Calculated properties

compound	space group	case	method	remark	result	measured
VO2	C2/m	temp. 300 K	r2SCAN+U	-	lattice thermal conductivity 20 W/(m K); isotopically pure lattice thermal conductivity 20 W/(m K); lattice thermal conductivity in 100 nm grains 13 W/(m K); lattice thermal diffusivity 7.4 mm²/s; isochoric heat capacity 2.71 MJ/(m³ K); heat capacity weighted anharmonic linewidth percent of frequency 1.5	VO2 (P21/c): thermal conductivity 3.5 W/(m K) (polycrystal, 99% dense, 295 K, laser flash)
La3Ag2Ga	P4/mmm	-	DFT (r2SCAN)	-	states at the Fermi level 0.80 per eV per atom	-
α-SrTa2O6	-	electron carriers	r2SCAN + spin-orbit coupling	-	Seebeck coefficient at 300 K (doping 1e+18 per cm³) -553 μV/K; Seebeck coefficient at 300 K (doping 1e+19 per cm³) -356 μV/K; Seebeck coefficient at 300 K (doping 1e+20 per cm³) -172 μV/K; Seebeck coefficient at 300 K (doping 1e+21 per cm³) -60 μV/K	-
Zn2SnGeP4	I-4	-	DFT (r2SCAN)	-	distance to the next valence band 0.00 eV	-
SrLaGa3O7	Cmm2	-	DFT (r2SCAN)	-	shear modulus 46.9 GPa; Young's modulus 123 GPa; Poisson ratio 0.31; density 5.26 g/cm³; hydrostatic bulk modulus 107 GPa; universal anisotropy index 0.24	SrLaGa3O7 (P-421m): density 5.25 g/cm³ (single crystal, 298 K, approximate, pink Er-doped crystal, specific gravity)
NbCu	P4/nmm	-	SCAN	-	volume 15.2 Å³ per atom	-
Rb2KMg2F7	I4/mmm	-	hybrid DFT (HSE06)	-	calculated band gap 8.96 eV	-
Mn2Se2S	R-3m	-	r2SCAN+rVV10	metallic, and in good metals electrons carry most of the heat	bulk over shear modulus 2.00; longitudinal sound speed 3.74 km/s; transverse sound speed 2.05 km/s; mean sound speed 2.28 km/s; Debye temperature 252 K; minimum lattice thermal conductivity 0.60 W/(m K)	-
Ti3SBr6Cl	P3m1	-	r2SCAN+U+rVV10	-	energy above hull 18 meV/atom; density 4.00 g/cm³	-
SrHfIr2Al	I-4m2	-	LAK	-	volume 21.3 Å³ per atom	-
tetragonal AlInP2(100) [zincblende (110)] grown on tetragonal ZnGeAs2(110)	-	-	r2SCAN+rVV10	-	work of separation 1.91 J/m²; shortest distance across 2.33 Å; interface dipole -0.02 eV	-
Rb2Mn3O4	C2/c	-	r2SCAN+U	-	largest atomic moment 3.98 μB; magnetisation 0.00 T; lead of parallel spins over the best other order -124 meV per magnetic atom	-